RbCdP (space group P-6m2) by HSE06 → calculated E_gap 0.89 eV
KGaTe₂ (space group Cccm) by LDA → calculated E_gap 0.93 eV
Be₄FeGe (space group F4̄3m) by HSE06 → calculated E_gap 0.00 eV
RaHgO2 (space group R-3m) by r2SCAN+rVV10 → calculated E_gap 2.54 eV
CdI2-type titanium ditelluride by r2SCAN+rVV10 → calculated E_gap 0.00 eV; vs experimental value: band gap 0 eV (metallic, no gap)
ZrTi₂Se₆ (space group C2/m), (001)-plane biaxial strain: +2% by HSE06+D3(BJ) (remark: doubtful) → calculated E_gap 0.27 eV
Ag5HgCl12 (space group P-1) by r2SCAN+rVV10 → calculated E_gap 0.47 eV
Sr₃AlAs₃ (space group Cmce) by HSE06 → calculated E_gap 1.60 eV